Computed values

Compound; Symmetry; System; Functional; Remark; Result; measured
NaPb₆Sn; P4/mmm, No. 123; -; PBEsol with the coupling to phonons; -; linear specific heat coefficient 16.27 mJ/(mol K²); -
fcc Pb; -; -; PET-OMAD-S (machine-learned potential); -; "longitudinal wave velocity of the polycrystalline aggregate 2.083 km/s; transverse sound velocity vt of the polycrystalline aggregate 0.840 km/s; Debye temperature from elastic constants 91.10 K"; longitudinal speed of sound = 1960 m/s (298 K, rolled), transverse speed of sound = 0.69 km/s (298 K), Debye temperature = 105 K (fcc)
Y₄SeS₃; Pm3̄m, No. 221; -; DFT (LDA); -; "longitudinal wave velocity of the polycrystalline aggregate 5.584 km/s; transverse sound velocity vt of the polycrystalline aggregate 2.922 km/s; Debye temperature from elastic constants 355.1 K"; -
MnFe₃F₁₂; C2/c, No. 15; -; r2SCAN+U; -; "mass per unit volume 3.72 g cm⁻³; E_hull (compound itself excluded from the hull) 14 meV atom⁻¹"; -
ScRh₃Ir₂; R3̄m, No. 166; -; DFT (r2SCAN); -; "integrated solar absorptance A_sol of an optically flat surface 27 %; quasi-static Q_LSPR (−ε1/ε2) at 633 nm 0.70; reflectance (633 nm) 74 %; visible light transmittance of a film 10 nm thick 16 %; polarization contrast in reflectance at 633 nm 4 points; average interband ε2 from 800 to 2500 nm 76.5"; -
Mg(OH)₂; P4₁2₁2, No. 92; -; DFT (r2SCAN); -; mean atomic volume 7 Å³ per atom; Mg(OH)2 (P-3m1): volume = 8.15 Å³/atom (diffraction)
Cs₂TlBiBr₆; P2₁/c, No. 14; temperature: 300, bands: hse06, carriers: holes, doping: 19; derived from HSE06 and from r2SCAN's bands fitted to HSE06's (with spin-orbit coupling); -; theoretical band gap with SOC 1.45 eV; -
Li₂BeSiS₄; I4̄, No. 82; -; time-dependent LDA; -; main peak position of the TDDFT energy-loss function 19.0 eV; -
rock-salt SrTe; Fm-3m; +2.4% biaxial strain in the (110) plane, other dimensions held; GLLB-SC; -; direction-averaged hole mass mh (harmonic mean) 0.434 m_0; -
Nb₃Ni₁₂Rh₈B₆; Fm3̄m, No. 225; -; DFT (r2SCAN); the magnetic order is undecided; "maximum magnetic moment on an individual atom 0.22 Bohr magnetons; net magnetization 0.13 T; abs(P(EF)) 11 %"; -
rock salt NaCl; Fm3̄m, No. 225; -; r2SCAN+rVV10; -; E_f -2.1 eV atom⁻¹; formation enthalpy = -411.2 kJ/mol (298 K, Kubaschewski thermochemical tables)
NbNiBe4; Cmmm; -; DFT (r2SCAN); -; mean atomic volume 10 Å³ per atom; -
TlPdSb₂O₈; P1̄, No. 2; -; DFT (r2SCAN); -; mean atomic volume 12 Å³ per atom; -
Li₉Pd₂; C2/m, No. 12; -; DFT (r2SCAN); -; mean atomic volume 16 Å³ per atom; -
B2 VRu; -; +5.4% [001]/[110] shear strain; DFT (LDA); -; "DOS within ~0.2 eV of EF 1.594 states/eV per atom; mean Fermi velocity ⟨vF⟩ 3.017 10⁵ m/s"; -
Ba₃SrB₈O₁₆; P2, No. 3; -; r2SCAN+rVV10; -; "mass per unit volume 3.74 g cm⁻³; E_hull (compound itself excluded from the hull) 24 meV atom⁻¹; E_coh per atom 6.66 eV atom⁻¹"; -
filled skutterudite BaPt₄Ge₁₂; -; -; DFT (r2SCAN); -; "mass per unit volume 8.97 g cm⁻³; E_hull (compound itself excluded from the hull) 11 meV atom⁻¹; E_coh per atom 4.56 eV atom⁻¹; Fermi-level density of states 0.51 per eV per atom"; -
double perovskite LiLa₂OsO₆; -; -; DFT (r2SCAN); -; "mass per unit volume 7.61 g cm⁻³; E_hull (compound itself excluded from the hull) -46 meV atom⁻¹; E_coh per atom 6.18 eV atom⁻¹"; -
Cs3Bi; Fm-3m; -; DFT (PBE); -; mean atomic volume 54 Å³ per atom; -
LaTl₂; Cmmm, No. 65; -; DFT (r2SCAN); -; mean atomic volume 30 Å³ per atom; -
TaNbS6; Pm; -; DFT (r2SCAN); -; mean atomic volume 19 Å³ per atom; -
KVBr₆; Pa3̄, No. 205; -; r2SCAN+rVV10; -; "frequency of the lowest-lying optical mode -46 cm-1; highest phonon frequency at Γ with the non-analytical term correction 283 cm-1"; -
CsZnSb; P6₃/mmc, No. 194; -; r2SCAN+rVV10; -; E_f -0.5 eV atom⁻¹; -
1125 °C-annealed AlN with a GaN content of 9% and magnesium doping of 10^15.2 cm⁻³ (growth conditions: 1125 °C, anion share 1, 10^0 bar hydrogen); -; -; r2SCAN; hydrogen from H2 or its compound with the anion, whichever gives it the lower chemical potential; "EF(300 K) 0.306 eV; acceptor ionization energy 0.300 eV"; -
Li2NiN; P6/mmm; -; r2SCAN+rVV10; the magnetic order is undecided; "maximum magnetic moment on an individual atom 0.07 Bohr magnetons; net magnetization 0.02 T; abs(P(EF)) 4 %; E(lowest non-FM order) − E(FM) 0.2 meV per magnetic atom"; -
SrPt₃P; I4mm, No. 107; -; DFT (r2SCAN); -; "mass per unit volume 12.78 g cm⁻³; E_coh per atom 5.34 eV atom⁻¹; Fermi-level density of states 0.809 per eV per atom"; -
YInGa₂O₆; P3̄m1, No. 164; biaxially strained by +3% in the (0001) plane; HSE06@PBE; -; theoretical Eg 3.3 eV; -
Ti2IrB2; Cmmm; -; DFT (r2SCAN); -; "mass per unit volume 9.32 g cm⁻³; E_hull (compound itself excluded from the hull) 9 meV atom⁻¹; E_coh per atom 6.81 eV atom⁻¹; Fermi-level density of states 0.41 per eV per atom"; -
2H-SiC; P6₃mc, No. 186; biaxially strained by +0.8% in the (0001) plane; GFN1-xTB (tight binding); -; "strain energy Es 2.186 meV atom⁻¹; mean in-plane stress σ∥ (positive = tensile) 3.814 GPa"; -
CdSiP2; I-42d; -; DD-RSH-CAM with spin-orbit coupling; -; theoretical Eg 2.0 eV; band gap = 2.2 eV
Sm₃Mn₂GeSi; Pbcm, No. 57; -; DFT (PBE); -; mean atomic volume 21 Å³ per atom; -
Fe₂ZrSi₂; I4/mmm, No. 139; -; DFT (PBEsol); without LO-TO splitting; highest-frequency Γ mode without LO–TO splitting 468 cm-1; -